First-principles data

Within r2SCAN, Li2AlF6 (P42/mnm) is found to have a volume per atom of 9.9 Å^3/atom.

TaW4Cr4 (I4/mmm) (at 9 GPa) was studied in PBEsol, where its density of states N(E) averaged over approximately E_F ± 0.2 eV equals 0.550 states/eV per atom.

Within r²SCAN+rVV10 shifted to the HSE06 gap, RbTl2UCl8 (P2/m) is found to have a static refractive index n(0) of 1.92, a high-frequency dielectric constant of 3.67, a 589 nm refractive index of 2.03, a long-wavelength Δn of 0.109, a double refraction for 589 nm light of 0.338 and a direct absorption onset at α = 1 μm⁻¹ of 2.00 eV.

ScIn3BN5 (R3m) was studied in r2SCAN, where its volume per atom equals 13.6 Å^3/atom.

Cs3RbPb5Po(CO3)4F4 (R3m) was studied in HSE06 with spin-orbit coupling, where its HSE06 band-gap energy (SOC included) equals 1.05 eV, its valence-band-edge spin splitting calculated with HSE06 equals 1068 meV, its HSE06 VBM valley splitting equals 1068 meV and its E_g^dir − E_g (HSE06+SOC) equals 0.00 eV.

C8H14Cl2N2O2Pd (P-1) was studied in r²SCAN+rVV10, where its hole effective mass m_h* at 13° to the [1−1−1] axis equals 20 m_e.

AgAu4Zn3 (P4/mmm) was studied in r2SCAN, where its mean atoms-in-molecules (AIM) basin volume for Ag equals 15.7 Å^3, its mean atoms-in-molecules (AIM) basin volume for Au equals 19.7 Å^3 and its mean atoms-in-molecules (AIM) basin volume for Zn equals 11.5 Å^3.

Within HSE06, Na3CuCl6 (R-3m) is found to have a calculated band gap of 1.49 eV.

Within r2SCAN, BaCa2MgSi2O8 (P-3) (at T = 600 K) is found to have a single-grain lattice thermal conductivity κ_l (a axis, 100 nm grain) of 1.7 W/m·K, a grain-interior phonon thermal conductivity parallel to b at 100 nm grain size of 1.7 W/m·K and a phonon thermal conductivity in the c direction inside one 100 nm grain of 2.1 W/m·K.

Within r2SCAN, Sc2FePd (P4/mmm) is found to have a magnetic moment on the scandium atom of -0.32 μB and a magnetic moment on the iron atom of 2.34 μB.

Within TM, SrCaRh2O2 (P-4m2) (1 + 1 superlattice) is found to have a calculated band gap of 0.00 eV.

GaCl4 (C2/m) was studied in r²SCAN+rVV10, where its calculated smallest direct gap equals 3.26 eV.

the In(101)–HfN(110) interface was studied in r²SCAN+rVV10, where its interface separation energy equals 2.19 J/m2, its W_adh (upper limit 2 × metal surface energy) equals 1.03 J/m2, its Young's contact angle equals 0 degrees and its equilibrium interface separation d_eq equals 2.38 Å.

Sr2NCl (R-3m) was studied in r2SCAN, where its K_0 equals 53 GPa.

CaLaAsS (R3m) was studied in r²SCAN+rVV10, where its electron effective mass for density of states calculations equals 0.94 m_e, its effective density of states for electrons at T = 300 K equals 2.3e+19 cm^-3, its ΔE to next CB equals 1.99 eV, its effective mass of holes equals 0.86 m_e, its valence band DOS mass equals 1.3 m_e and its effective DOS N_v (T = 300 K) equals 3.9e+19 cm^-3.

Within r²SCAN+rVV10, TlInBiH (P3m1) is found to have an elastic stiffness constant C13 of 18.95 GPa, an elastic stiffness constant C33 of 27.03 GPa, an elastic stiffness constant C44 of 21.76 GPa and a Voigt-Reuss-Hill Poisson ratio ν_VRH of 0.243.

Within r²SCAN+rVV10 with HSE06 band edges, a Va_Sn center in Pb3SnTe4 (P4/mmm) (at the allowed chemical potentials that minimize its formation energy) is found to have a defect formation energy ΔH_D,q (q = 0, E_F = E_V) of 0.28 eV, a defect formation energy ΔH_D,q (q = -1, E_F = E_V) of 0.28 eV and a defect formation energy ΔH_D,q (q = -2, E_F = E_V) of 0.29 eV.

Within r2SCAN, Sc4CuZnAl2 (R-3m) is found to have a magnitude of C_Q(Zn) of 1.43 MHz, a max. NQR freq. (Zn) of 0.428 MHz and an aluminum electric field gradient (V_zz) of -0.01 ×10²¹ V/m².

PdTeSe2 (P2/c) was studied in r2SCAN, where its tellurium electric field gradient (V_zz) equals -65.0 ×10²¹ V/m², its tellurium electric field gradient (EFG) asymmetry parameter equals 0.60, its selenium electric field gradient (V_zz) equals 11.1 ×10²¹ V/m² and its selenium electric field gradient (EFG) asymmetry parameter equals 0.61.

Holes in B-type scandium oxide (C2/m) was studied in HSE06 + spin-orbit coupling, where its Seebeck coefficient at 300 K and a carrier concentration of 1e+18 cm⁻³ equals 593 uV/K, its Seebeck coefficient at 300 K and a carrier concentration of 1e+19 cm⁻³ equals 396 uV/K, its Seebeck coefficient at 300 K and a carrier concentration of 1e+20 cm⁻³ equals 214 uV/K and its Seebeck coefficient at 300 K and a carrier concentration of 1e+21 cm⁻³ equals 94 uV/K.

Within r2SCAN, Li2PtTeO6 (Pnn2) is found to have a m_e* of 2.30 m_e.

Within r2SCAN, Au3Bi5Sb (P31m) is found to have a ρ of 11.53 g/cm³, a formation energy ΔE_cp relative to the most competing phases of 21 meV atom⁻¹, a cohesive energy of 2.69 eV atom⁻¹ and a total density of states (TDOS) at E_F of 0.47 per eV per atom.

Within r2SCAN, TiMnCu4Zn2 (P4/mmm) (remark: metallic, and in good metals electrons carry most of the heat) is found to have a B/G of 2.67, a longitudinal speed of sound of 5.05 km/s, a transverse wave speed c_T of 2.52 km/s, an average acoustic velocity of 2.83 km/s, a Debye characteristic temperature of 359 K and a lower limit of lattice thermal conductivity of 1.0 W/m·K.

C6H18SSi2 (C2/c) (4 GPa) was studied in rVV10, where its volume per atom equals 7.9 Å^3/atom. Experimentally, C6H18SSi2 (C2/c) at ambient pressure has a volume of 10.43 Å³/atom (100 K, diffraction).

The (11-20) surface of Cs2K2CdP2 (R-3m) (14.4 Å film) was studied in HSE06, where its calculated E_g^dir equals 1.008 eV.

face-centered cubic Al(111) on monoclinic Lu2WO6(001) was studied in r²SCAN+rVV10, where its shortest nearest-neighbour distance across the interface equals 1.76 Å and its interfacial dipole equals 0.403 eV.

Within r2SCAN, Mg2Rh12P7 (P-6) is found to have a real permittivity ε′ at 633 nm of 6.2 and an imaginary permittivity ε″ at 633 nm of 21.

Within r2SCAN, Y2Pt4Ga3Sn (P-4m2) is found to have an ε_2 at 3 eV excluding the intraband (Drude) term of 9.0 and an ε_2 at 5 eV excluding the intraband (Drude) term of 7.4.

Within r²SCAN+rVV10, Im-3m Na(110) on P63/mmc MoS2(0001) is found to have a shortest nearest-neighbour distance across the interface of 2.72 Å and an interfacial dipole of -1.75 eV.

Within r2SCAN, TiO(SeO4) (C2/c) is found to have a per-atom electron population of the occupied Ti(3d) states of 1.9, an occupied Ti 3d band center relative to the valence band maximum of -2.90 eV, a per-atom electron population of the occupied Se(4p) states of 1.4, an occupied Se 4p band center relative to the valence band maximum of -5.91 eV, a per-atom electron population of the occupied O(2p) states of 4.8 and an occupied O 2p band center relative to the valence band maximum of -2.44 eV.

Within r2SCAN, ScNb2Ru5B2 (Cmmm) is found to have a per-atom electron population of the occupied Sc(3d) states of 1.7, an occupied Sc 3d band center relative to the Fermi level of -2.05 eV, a per-atom electron population of the occupied Nb(4d) states of 4.0, an occupied Nb 4d band center relative to the Fermi level of -2.85 eV, a per-atom electron population of the occupied Ru(4d) states of 7.2 and an occupied Ru 4d band center relative to the Fermi level of -2.73 eV.

Within PBEsol, Ti6MoCo5 (Immm) is found to have a density of states N(E) averaged over approximately E_F ± 0.4 eV of 0.912 states/eV per atom, a DOS spin polarization near E_F of 11.10 % and a max. atomic spin moment m_s of 0.573 μB.